Within r2SCAN, hexagonal CdCrBaH6 (space group #187) is found to have a net magnetic moment of 0.29 μB per atom. Within r2SCAN, orthorhombic NbAu3Te2Se2 (space group #35) is found to have a powder d of 23.6 pm/V, a largest d with pump and harmonic polarised alike of 36.7 pm/V and a Miller ratio of 0.044 pm/V. Within HSE06, monoclinic SmNdBr5 (space group #11) (remark: 4f levels left out) is found to have a calculated least direct gap of 1.08 eV. tetragonal In2AgPSe2 (space group #119) (+0.5% biaxial strain parallel to (001)) was studied in CAM-B3LYP, where its calculated band gap equals 3.41 eV. Within r2SCAN+rVV10, monoclinic C13H14Br2Ti (space group #15) is found to have a volume of 10.4 Å³ per atom. rhombohedral Cu6Pt2Pd3 (space group #166) was studied in r2SCAN, where its plasma frequency equals 6.36 eV, its rms Fermi velocity equals 6.98 ×10⁵ m/s, its resistivity times mean free path equals 9.02 ×10⁻¹⁶ Ω m², its lowest plasma frequency equals 4.55 eV, its highest plasma frequency equals 7.09 eV and its resistivity times mean free path along best axis equals 7.05 ×10⁻¹⁶ Ω m². monoclinic Y2CO (space group #15) was studied in r2SCAN, where its elastic constant (C11) equals 283 GPa, its elastic constant (C12) equals 69.6 GPa, its elastic constant (C13) equals 70.5 GPa, its elastic constant (C22) equals 288 GPa, its elastic constant (C23) equals 72.5 GPa and its elastic constant (C33) equals 257 GPa. Within r2SCAN+rVV10, orthorhombic SnCa2S4 (space group #65) (calculated at 600 K) is found to have a frequency below which heat is carried in 100 nm grains (50%) of 85 cm-1 and a frequency below which heat is carried in 100 nm grains (90%) of 204 cm-1. BaNiO3 (space group R-3m) was studied in r2SCAN+U, where its volume equals 12.7 Å³ per atom. Experiment gives BaNiO3 (P63mc) a volume of 13.20 Å³/atom (diffraction). A neutral O vacancy defect (VO) (next to 4 Cd and 2 Mg) in orthorhombic CdMgO2 (space group #59) (32 atoms per supercell, pure elements as reference) was studied in HSE06, where its formation energy equals 3.62 eV. orthorhombic CaFeO5As (space group #19) was studied in r2SCAN+U, where its volume equals 12.6 Å³ per atom. tetragonal Mn4CrTi3 (space group #123) was studied in r2SCAN, where its resistivity times mean free path along worst axis equals 16.8 ×10⁻¹⁶ Ω m² and its spin polarisation of current equals -15 %. a Sc contact to Si(111) was studied in r2SCAN, where its interface energy equals -1.19 J/m². orthorhombic Pd6Y5Ca (space group #71) was studied in r2SCAN, where its colour CIELAB (L*) equals 77, its colour CIELAB (a*) equals 6, its colour CIELAB (b*) equals 18 and its colour CIELAB (C*) equals 19. SrCuAuSn2 (space group I-4m2) was studied in r2SCAN, where its plasma frequency equals 5.52 eV, its rms Fermi velocity equals 9.46 ×10⁵ m/s, its resistivity times mean free path equals 15.6 ×10⁻¹⁶ Ω m², its lowest plasma frequency equals 5.10 eV, its highest plasma frequency equals 6.29 eV and its resistivity times mean free path along best axis equals 13.1 ×10⁻¹⁶ Ω m². Within r2SCAN, geikielite (MgTiO3) (space group R-3) is found to have a Frohlich mass (hole) of 3.6 m_e and a Frohlich mass (electron) of 6.0 m_e. alpha-NbO2 (space group I41/a) was studied in r2SCAN, where its net magnetic moment equals 0.00 μB per atom. orthorhombic In2AgY2 (space group #38) was studied in r2SCAN, where its volume equals 24.7 Å³ per atom. monoclinic Au2Th3Si4 (space group #12) was studied in r2SCAN, where its permittivity at 633 nm (ε1) equals 0.14 and its permittivity at 633 nm (ε2) equals 19. Within revPBE+D3, AlB2-type chromium diboride is found to have a lattice constant a of 2.923 Å and a lattice constant c of 2.992 Å. In experiments on it, a = 2.97, c = 3.074 Å (AlB2 type). Within r2SCAN, Zr0.91Y0.09O1.955 glass (remark: a learned potential made the glass) is found to have a static dielectric constant of 25.690. Within r2SCAN, an Au substitutional on Zn (AuZn) in tetragonal ZnAg3Y4 (space group #123) (1 in every 4 substituted) is found to have a lattice constant a of 3.603 Å, a lattice constant c of 14.50 Å, a mean distance from the doped site to its 8 nearest neighbours of 3.090 Å and a change in volume per atom of 0.123 %. Within r2SCAN+U, cubic UGdEu2O6 (space group #225) is found to have a site moments (Eu) of 6.93 μB, a site moments (Gd) of 6.80 μB, a site moments (U) of 0.88 μB and a site moments (O) of -0.05 μB. Within r2SCAN+rVV10, P31c Ge3N4(10-10) on Fd-3m Ge(110) is found to have a work of separation of 2.54 J/m², a shortest distance across of 1.84 Å and an interface dipole of 0.211 eV.